Calculated properties

Compound  Symmetry  Case  measured  Functional  Remark  Result
CaSc2Au2  P4/mbm  -  -  r²SCAN  -  bare plasma frequency ωpl 2.73 eV; RMS Fermi velocity 2.72 ×10⁵ m/s; resistivity–mean free path product (ρλ) 20.8 ×10⁻¹⁶ Ω m²; ħω_p,min 2.22 eV; maximum plasma frequency 3.53 eV; resistivity × MFP along the best axis 14.3 ×10⁻¹⁶ Ω m²
monoclinic BaLaNiBiO₆  Cm, no. 8  germanium-on-bismuth substitution (Ge_{Bi}), sublattice concentration 1/4  -  PBEsol  doubtful: the cells may be in different spin or electronic states, so their differences needn't come from the stated change  energy of substitution -1.80 eV
trigonal Zn₂TeSe  P3m1, no. 156  -  -  r²SCAN+rVV10  -  cell volume per atom 25.3 A^3/atom
monoclinic HfTi₂MoC₂N₂  C2, no. 5  Imm2-type ordering  -  PBEsol  -  N(E) within ~0.4 eV of EF 0.367 states/eV per atom
hexagonal SrIn₂  P6₃/mmc, no. 194  -  -  HSE06 + SOC  -  thermoelectric power of the undoped crystal at 300 K -22 uV/K; thermoelectric power of the undoped crystal at 600 K -40 uV/K; thermoelectric power of the undoped crystal at 900 K -52 uV/K
monoclinic lithium holmium tetraphosphate  C2/c, no. 15  -  -  r²SCAN  -  Li-projected mean phonon frequency 389 1/cm; Ho-projected mean phonon frequency 127 1/cm; P-projected mean phonon frequency 646 1/cm; O-projected mean phonon frequency 538 1/cm
rhombohedral Au₄InGa₂  R3̄m, no. 166  -  -  PBEsol  -  N(E) within ~0.2 eV of EF 0.367 states/eV per atom
rhombohedral MgAg₃Al₃  R3̄, no. 148  -  -  r²SCAN  -  resistivity × MFP, worst axis 17.7 ×10⁻¹⁶ Ω m²
trigonal AlRhIrO₆  P3̄1c, no. 163  -  -  r²SCAN  -  absolute value of the spin moment μS at the Rh site (SOC included) 0.40 μ_B; absolute value of the spin moment μS at the Ir site (SOC included) 0.65 μ_B; absolute value of the spin moment μS at the O site (SOC included) 0.20 μ_B; total spin mag. moment incl. SO coupling 2.69 μB per formula unit
chalcopyrite MgSnP₂  -  -  -  r²SCAN  -  B/G 2.13; longitudinal speed of sound 5.48 km/s; shear sound velocity 2.94 km/s; average speed of sound 3.29 km/s; ΘD 334 K; κL,min 0.74 W/m-K
orthorhombic Zn₂TiON₂  Cmc2₁, no. 36  -  -  r²SCAN  -  energy separation between the two highest valence bands 0.20 eV
monoclinic BaW₂TeO₉  P2₁, no. 4  -  -  r²SCAN  -  elastic modulus c46 -2.9 GPa
Li2PO2N  Cmc21  -  -  r²SCAN  -  vibrational contribution to the free energy at 50 K 97 meV per atom; vibrational contribution to the free energy at 100 K 97 meV per atom; vibrational contribution to the free energy at 200 K 93 meV per atom; vibrational contribution to the free energy at 298 K 83 meV per atom; vibrational contribution to the free energy at 600 K 24 meV per atom; vibrational contribution to the free energy at 1000 K -105 meV per atom
tetragonal Mg₃ZnO₄(100) surface  P4/nmm, no. 129  slab thickness = 6.0 Å  -  PBEsol+D3(BJ)  -  E_vac − E_VBM 4.39 eV
Rb2ErInI6  R-3  -  -  r²SCAN+rVV10  -  electron effective mass m* 0.76 m0
orthorhombic SrLa₃Al₂  Pmc2₁, no. 26  -  -  r²SCAN  -  spectral width of the hyperbolic regime 0.00 eV; ⟨ε2^inter⟩ (800–2500 nm) 37
a-La₂Si₂O₇  -  calcium-on-lanthanum substitution (Ca_{La}), site-to-site average  -  HSE06  this method failed its lab check; a learned potential made the glass; the carrier often lies away from the defect  trap level Et − Ev (0/-1) 1.17 eV; trap depth Ec − Et (0/-1) 4.67 eV
tetragonal Ca₅Si₃  I4/mcm, no. 140  -  -  r²SCAN  -  resistivity × MFP, worst axis 162 ×10⁻¹⁶ Ω m²
triclinic C₂₂H₂₄N₄NiO₈  P1̄, no. 2  -  -  r²SCAN+rVV10 shifted to the HSE06 gap  -  refractive index extrapolated to infinite wavelength 1.77; high-frequency dielectric constant 3.14; index of refraction at 589 nm 1.82; double refraction at long wavelengths 0.335; birefringence Δn at 589 nm 0.391; reciprocal dispersive power 20
orthorhombic bismuth vanadium tetraoxide  Cmcm, no. 63  -  -  r²SCAN shifted to the HSE06 gap + SOC  -  direct optical absorption onset E_onset at 1 μm⁻¹ 3.17 eV; calculated optical absorption onset relative to Eg 0.16 eV; direct optical absorption onset E_onset at 10 μm⁻¹ 3.64 eV; α_direct at λ = 589 nm 0.00 per μm; limiting efficiency of a 0.5-micrometre-thick solar cell based on the direct absorption spectrum 3.1 %
Al5Ge  Cmmm  -  -  r²SCAN  -  Tc assuming an effective Coulomb repulsion μ* of 0.10 5.8 K; Tc assuming an effective Coulomb repulsion μ* of 0.16 2.9 K
tetragonal VCo₈  I4/mmm, no. 139  -  -  r²SCAN  -  m(V) -1.46 μ_B
hexagonal ScHf₂Zr₃  P6̄2m, no. 189  -  -  r²SCAN  -  number of interstitial electrons per formula unit 0.09
trigonal SrYPt₂P₂  P3̄m1, no. 164  -  -  r²SCAN  -  reflectance at a wavelength of 450 nm 30 %; reflectance at a wavelength of 550 nm 42 %; reflectance at a wavelength of 633 nm 50 %; reflectance at a wavelength of 650 nm 52 %
monoclinic SrMnInCl₅  C2/c, no. 15  -  -  r²SCAN+U+rVV10  -  Curie–Weiss temperature -1.5 K
tetragonal Rb₄PdSbCl₁₂  P4/mmm, no. 123  -  -  r²SCAN+rVV10  -  magnetic moment 0.04 μB/atom
CuAu-ordered copper indium selenide  -  -  CuInSe2 (I-42d): highest zone-centre phonon 212 cm⁻¹ (unpolarised far-infrared reflectivity)  r²SCAN  without LO-TO splitting  top zone-centre optical mode 208 1/cm
monoclinic Rb₂CeY₂S₆  C2/m, no. 12  -  -  r²SCAN+rVV10  -  calculated direct gap Eg^dir 1.50 eV
orthorhombic Au₂(SeO₃)₂(SeO₄)  Cmc2₁, no. 36  hydrogen interstitial (Hᵢ), μi fixed by the host's decomposition phases  -  r²SCAN+rVV10 with HSE06 band edges  further charges may be stable  charge-state +1 formation energy (EF at the VB maximum) -1.22 eV
orthorhombic Sr₃LaCu₂O₈  Amm2, no. 38  -  -  r²SCAN  -  compression modulus 134 GPa
Ca2Ru2Ge2C  C2/m  -  -  r²SCAN  -  compression modulus 88 GPa
PtSeSO8  Cm  -  -  HSE06+BSE  -  EX (lowest bright state) 2.857 eV